DFT (LDA) run on Sn3Te4 in R-3m finished: N(E) within ~0.2 eV of EF = 0.292 states/eV per atom
DFT-r2SCAN run on Sr3Ga2O6(101) surface in I4/mmm, GaO-terminated, with O beneath finished: change in distance of the outermost Ga atoms from the slab midplane on relaxation = -0.16 angstrom, change in distance of the outermost O atoms from the slab midplane on relaxation = 0.09 angstrom
DFT-r2SCAN run on monoclinic zirconia in P2_1/c, complex formed by gallium replacing zirconium and silicon replacing zirconium (remark: a level of Ga_Zr–Si_Zr may be missing) finished: ε(0/−1) − Ev = 0.42 eV
DFT-r2SCAN run on Nb4SiBi2 in I4/mcm finished: formation energy per atom = -0.3 eV/atom
r2SCAN with HSE06 band edges run on akimotoite (MgSiO3) in R-3, Mg on Si's site (remark: further charges may be stable) finished: no. of unpaired electrons for defect charge -1 = 1, no. of unpaired electrons for defect charge -2 = 0.00
DFT-r2SCAN run on Mn4CoPt15 in P4/mmm finished: manganese 3d occupation number per atom = 5.5, occupied Mn 3d band centre relative to EF = -2.87 eV, cobalt 3d occupation number per atom = 7.5, occupied Co 3d band centre relative to EF = -3.01 eV, platinum 5d occupation number per atom = 9.0, occupied Pt 5d band centre relative to EF = -3.50 eV
GW (G₀W₀@r2SCAN) run on Al4SiC4 in P6_3mc finished: calculated band gap Eg = 2.2 eV; vs measured: band gap 2.5 eV (hexagonal wurtzite-type Al4SiC4, phase modulated spectroscopic ellipsometry)
DFT-r2SCAN run on Hf3Si in Pm-3m finished: ε2^inter(0.5 eV) = 64, ε2^inter(0.75 eV) = 53, ε2^inter(1 eV) = 43, ε2^inter(1.25 eV) = 35, ε2^inter(1.5 eV) = 33, ε2^inter(2 eV) = 27
DFT-r2SCAN run on ScNbPd2Sn2 in Pmn21 finished: root-mean-square displacement of Sc along one axis at 0 K = 0.044 angstrom, root-mean-square displacement of Nb along one axis at 0 K = 0.034 angstrom, root-mean-square displacement of Pd along one axis at 0 K = 0.035 angstrom, root-mean-square displacement of Sn along one axis at 0 K = 0.034 angstrom
DFT-r2SCAN run on HfFe2Pd9 in P4/mmm finished: size of the spin moment per iron atom with spin-orbit interaction included = 3.62 Bohr magnetons, net spin moment with SOC = 8.97 μB per formula unit
PET-MAD-S 1.6 (machine-learned potential) run on Sr6AgN in C2/m finished: lowest q = 0 optical phonon frequency ν_opt (minus sign if imaginary) = 38.01 cm-1
DFT-PBEsol run on TaSiC2(010) surface in Cm, 4.9 Å thick finished: calculated band gap Eg = 0.0 eV
r2SCAN+rVV10 run on C12H9CdCl2N3 in P-1 finished: me* (DOS) = 7.1 m_0, Nc at 300 K = 4.7e+20 cm^-3, energy offset of the second conduction band from the first = 0.02 eV, hole mass = 6.1 m_0, hole DOS mass mdh = 7.1 m_0, effective density of states in the valence band at 300 K = 4.8e+20 cm^-3
rev-vdW-DF2 run on Hf5Te in C2/m finished: N(E) within ~0.2 eV of EF = 0.939 states/eV per atom
DFT-r2SCAN run on Cs2ZnPdF6 in Fm-3m finished: CBM effective mass = 2.70 m_0
DFT-r2SCAN run on Ca2Ga2Al5 in P4/mmm finished: formation energy per atom = -0.3 eV/atom